Computed values

Crystal & Space group & Case & experiment & Method & Result \\
\hline
TiGeO4 & I-4m2, no. 119 & -3.6% biaxial strain in (110), no Poisson relaxation & - & HSE06 hybrid DFT & lowest ω_opt(Γ) (< 0 if imaginary) 197.1 1/cm \\
HfMo2O8 & P-3m1, no. 164 & mobile holes (h⁺) & - & HSE06 with spin–orbit coupling & maximum S²σ/τ at 300 K 22 ×10¹⁰ W/(m K² s); maximum S²σ/τ at 600 K 30 ×10¹⁰ W/(m K² s); maximum S²σ/τ at 900 K 33 ×10¹⁰ W/(m K² s) \\
Cs2PdBr4 & P4/mmm, no. 123 & - & - & r2SCAN+rVV10 shifted to the HSE06 gap & n∞ 1.77; electronic dielectric constant 3.13; n at 589 nm 1.82; static electronic birefringence 0.203; refractive-index anisotropy at 589 nm 0.252; Abbe's number 17 \\
CrSi2-type TaGe2 & - & - & - & r2SCAN meta-GGA & bulk modulus 164 GPa \\
tetragonal double perovskite Ba2YTaO6 & - & - & Ba2YTaO6 (Fm-3m): band gap = 4.6 eV (powder, diffuse reflectance) & DFT-LDA & computed minimum direct energy gap 3.513 eV \\
V6FeAl & Pm-3 & - & - & r2SCAN with spin–orbit coupling & orbital moment μL of V for spins parallel to the a axis -0.008 Bohr magnetons; orbital moment μL of Fe for spins parallel to the a axis 0.031 Bohr magnetons \\
Ce2MnN3 & Immm, no. 71 & - & - & r2SCAN meta-GGA & Ce 5d projected DOS at the Fermi level (states/eV per Ce atom) 0.15; Ce 4f projected DOS at the Fermi level (states/eV per Ce atom) 1.74; Mn 3d projected DOS at the Fermi level (states/eV per Mn atom) 0.27; N 2p projected DOS at the Fermi level (states/eV per N atom) 0.023 \\
ZrRuPdGa & I-4m2 & - & - & r2SCAN meta-GGA & mean interband ε″ (800–2500 nm) 19 \\